Compound & Space group & System & Method & Remark & Result & experiment \\
\hline
rhombohedral MgZnPbMnO$_{6}$ & R3 & - & HSE06 & doubtful: it includes the strain energy of another functional's geometry & enthalpy of formation -1.56 eV/atom & - \\
CdI2-type GeI2 & P-3m1 & - & LDA+SOC & - & calculated energy band gap 1.64 eV & band gap = 2.59 eV (optical measurement) \\
Zn5SeS4 & I-4 & temperature: 300 & Boltzmann equation in PBEsol & - & average lattice thermal conductivity at 300 K from the Boltzmann transport equation (PBEsol) 23.73 W/m·K; smallest principal value of the PBEsol BTE lattice thermal conductivity tensor at 300 K 22.76 W/m·K; PBEsol-BTE phonon thermal conductivity anisotropy factor (maximum/minimum) at T = 300 K 1.06; phonon ⟨Γ/ω⟩ at 300 K (PBEsol, BTE) 1.39 %; relative contribution of phonon coherences to the lattice thermal conductivity at 300 K (BTE, PBEsol) 0.68 % & - \\
tetragonal SrLa$_{2}$S$_{2}$F$_{4}$ & I4/mmm & at 300 K & r2SCAN & - & phonon frequency below which 50% of the heat is carried 59 1/cm; phonon frequency below which 90% of the heat is carried 147 1/cm & - \\
CoCr2Se3S & Cm & at 600 K & r2SCAN & - & cutoff frequency for 50% of the phonon heat transport in 100 nm grains 65 1/cm; cutoff frequency for 90% of the phonon heat transport in 100 nm grains 138 1/cm & - \\
tetragonal Mn$_{2}$Co$_{5}$SiB$_{2}$ & P4/mbm & - & r²SCAN + SOC & - & net spin magnetization 1.14 T & - \\
orthorhombic YCrS$_{3}$ & Pnma & at 300 K & r2SCAN & - & cubic-to-harmonic force ratio in percent at classical thermal displacements 16; four-phonon scattering as a percentage of all scattering of heat-carrying phonons 14; Wigner coherence term as a percentage of total κ$_{L}$ 10 & - \\
monoclinic C$_{8}$H$_{4}$F$_{3}$N & P2$_{1}$/c & $\mathrm{Cl_{F}}$, site 4e at 0.2 0.61 0.25, in equilibrium with the phases into which the crystal would decompose & r²SCAN+rVV10 with HSE06 band edges & - & formation energy (E$_{F}$ = E$_{g}$/2) 0.81 eV & - \\
CsP2IO8 & C2/m & - & r2SCAN & - & E$_{hull}$ 29 meV per atom; cohesive energy E$_{c}$ 4.30 eV/atom; density ρ 3.76 g/cc; formation energy with SOC -1.676 eV/atom & - \\
monoclinic Cu$_{2}$TiTe$_{3}$ & C2/m & conduction electrons & HSE06 + SOC & - & S (300 K, doping 1e+18 cm⁻³) -539 μV K⁻¹; S (300 K, doping 1e+19 cm⁻³) -349 μV K⁻¹; S (300 K, doping 1e+20 cm⁻³) -159 μV K⁻¹; S (300 K, doping 1e+21 cm⁻³) -23 μV K⁻¹ & - \\
Y$_{3}$Ga$_{5}$O$_{12}$ garnet & - & - & r2SCAN & - & n(O 2p) per atom summed over filled states 5.0; oxygen 2p band centre (filled states only, valence band top at zero) -1.73 eV & - \\
monoclinic LaCuTeS & P2$_{1}$/c & $\mathrm{v_{Cu}}$ & DD-RSH-CAM & - & acceptor ionization energy (0/-) 0.01 eV; charge-state transition level (0/-) under the CBM 1.08 eV & - \\